First-principles data

triclinic FePO₄ (P1̄, triclinic)
functional: r2SCAN+U
calculated E_g: 2.96 eV

orthorhombic Bi₂InK₃ (Ibam, orthorhombic)
functional: HSE
calculated E_g: 0.74 eV

cubic Al₄YSr (F4̄3m, cubic)
functional: HSE
calculated E_g: 0.00 eV

monoclinic C₁₄H₂₄Ge₂ (C2/m, monoclinic)
functional: M05-2X
calculated E_g: 8.44 eV

monoclinic CrPdS₄ (P2/m, monoclinic)
functional: HSE
calculated E_g: 0.00 eV

monoclinic TlAsSe₂ (P2₁/c, monoclinic), after r2SCAN+rVV10 structural relaxation
functional: r2SCAN0
calculated E_g: 2.20 eV

AlGa3N3As (Cm)
functional: r²SCAN
calculated E_g: 0.00 eV

2-MnP₄
functional: DD-r2SCANH
calculated E_g: 1.04 eV
experimental value: MnP4 (monoclinic 8-layer (8L), C2/c): band gap 0.28 eV (single crystal, thermal gap, twice the resistivity activation energy, resistivity vs temperature)

α-CuSCN
functional: HSEsol
calculated E_g: 3.66 eV
experimental value: CuSCN (beta, hexagonal (rhombohedral), R3m): band gap 3.6 eV (powder, UV-visible absorption)

orthorhombic Sn₃BaS₄ (Cmmm, orthorhombic), constrained to the BaPb₃S₄ lattice
functional: HSEsol
calculated E_g: 0.52 eV

tetragonal CSe₂ (P4₂/mnm, tetragonal), at a pressure of 1 GPa
functional: DD-RSH-CAM
calculated E_g: 3.55 eV

tetragonal AlNbHf₂ (P4/mmm, tetragonal)
functional: HISS
calculated E_g: 0.00 eV